Calculations on Na2AuCoO4 (Pm) (+2% biaxial strain in the (100) plane) with PBEsol yield a largest local magnetic moment (spin contribution) of 1.498 μ_B, an energy relative to the unstrained structure of 2.697 meV atom⁻¹ and a mean in-plane normal stress in the tension-positive convention of 1.750 GPa. With HSE06, we obtain for RbCo2Se2 (I4/mmm) a largest local magnetic moment (spin contribution) of 2.218 μ_B. When it is measured, the ordered moment is 0.59 μB (single crystal, for Co, SQUID-VSM magnetisation).